Computed values

Co-Rh compound Co3Rh4 (I4/mmm) | DFT-r2SCAN | net magnetization: 1.29 T | spin polarization at the Fermi level: -51 %
NpNaH2Cl8 (P-1) | r²SCAN+rVV10 | net magnetization: 0.078 T
Ru-1212 (RuCu2GdSr2O8) (P4/mbm) | DFT-r2SCAN | net magnetization: 0.20 T | spin polarization at the Fermi level: -14 %
RhPd3Pt3 (R-3) | DFT-r2SCAN | net magnetization: 0.40 T | spin polarization at the Fermi level: -20 %
KIn2TiBr6 (P-1) | r²SCAN+U+rVV10 | net magnetization: 0.035 T
Mn-Pt-Sn compound MnPt6Sn (P4/mmm) | DFT-r2SCAN | net magnetization: 0.47 T | spin polarization at the Fermi level: 9 %
CsRb2MoCl8 (P2/m) | r²SCAN+U+rVV10 | net magnetization: 0.067 T | spin polarization at the Fermi level: -2 %
silver chromium fluoride Ag2CrF6 (P-1) | r²SCAN+U | net magnetization: 0.19 T | spin polarization at the Fermi level: 100 %
Mg2MnNbN4 (P2/m) | DFT-r2SCAN | net magnetization: 0.53 T | spin polarization at the Fermi level: 34 %
cobalt silicide Co5Si (P4/mmm) | DFT-r2SCAN | net magnetization: 1.39 T | spin polarization at the Fermi level: -45 %
hafnium vanadium sulfide HfVS4 (C2/m) | r²SCAN+rVV10 | net magnetization: 0.097 T | spin polarization at the Fermi level: 97 %
Fe-Co compound FeCo2 (I4/mmm) | DFT-r2SCAN | net magnetization: 2.20 T | spin polarization at the Fermi level: -62 %
EuPd2 (Fd-3m) | DFT-r2SCAN | net magnetization: 1.41 T | spin polarization at the Fermi level: 80 %; vs expt.: net moment = 2.33 μB/atom (by magnetisation measurements, on a single crystal)
sodium manganese vanadium oxide Na6Mn2V4O15 (P2/c) | r²SCAN+U | net magnetization: 0.34 T
nickel technetium oxide NiTc2O8 (P-3m1) | r²SCAN+U+rVV10 | net magnetization: 0.14 T
C15H13Cl3EuN3O (P-1) | r²SCAN+rVV10 | net magnetization: 0.18 T